First-principles data

| crystal | space group | method | remark | enthalpy of formation [eV per atom] | measured |
|---|---|---|---|---|---|
| C15 LaPt2 | - | revPBE+D3 | - | -1.03 | - |
| orthorhombic LiAmTi2O6 | #26 | r²SCAN | - | -3.20 | - |
| trigonal B8As7P | #156 | r²SCAN | - | -0.14 | - |
| Gd2O2IBr | P4mm | r2SCAN+rVV10 | - | -3.10 | - |
| monoclinic Y4Ni2GaGe4 | #12 | r²SCAN | - | -0.84 | - |
| Sc3Pd3Zn2 | P63/mcm | r²SCAN | - | -0.70 | - |
| triclinic Li3CaSbO5 | #2 | r²SCAN | - | -2.24 | - |
| orthorhombic CaYZn4 | #71 | r²SCAN | - | -0.37 | - |
| monoclinic Pb2Sn2SeSTe2 | #6 | N12 | - | -0.34 | - |
| rhombohedral YUO4 | #166 | r²SCAN | - | -3.79 | - |
| CaPd3Si2 | P6/mmm | HSE06 | doubtful: it includes the strain energy of another functional's geometry | -0.86 | - |
| scheelite-type BaWO4 | - | r²SCAN | - | -2.88 | formation enthalpy -407.7 kcal/mol (298 K) |
| cubic Sr12Zn6Al | #204 | r²SCAN | - | -0.12 | - |
| orthorhombic Sc2ZrGa4 | #71 | r²SCAN | - | -0.64 | - |
| Cu2CoSe3 | Pmmn | LDA | doubtful: it includes the strain energy of another functional's geometry | -0.04 | - |
| orthorhombic CaAg7F12 | #71 | r²SCAN | - | -1.65 | - |
| MnSn2Te4 | C2/m | r2SCAN+rVV10 | - | -0.29 | - |
| VMo2PtTe8 | P2/m | PET-OMat-S (machine-learned potential) | doubtful: it includes the strain energy of another functional's geometry | -0.17 | - |
| trigonal Zr4As3P | #164 | r²SCAN | - | -1.42 | - |
| cubic La3Te4 | #220 | r2SCAN+rVV10 | - | -1.87 | - |
| cubic MgHfPtGa | #216 | r²SCAN | - | -0.71 | - |
| trigonal Pt2Al3 | #164 | r2SCAN+rVV10 | - | -1.05 | formation enthalpy -475 kJ/mol, or -0.9846 eV/atom (quoted from the de Boer and Pretorius compilations) |
| tetragonal Sc5Sb4S | #139 | r²SCAN | - | -1.29 | - |
| tetragonal Sc2HfAlN | #123 | r²SCAN | - | -1.10 | - |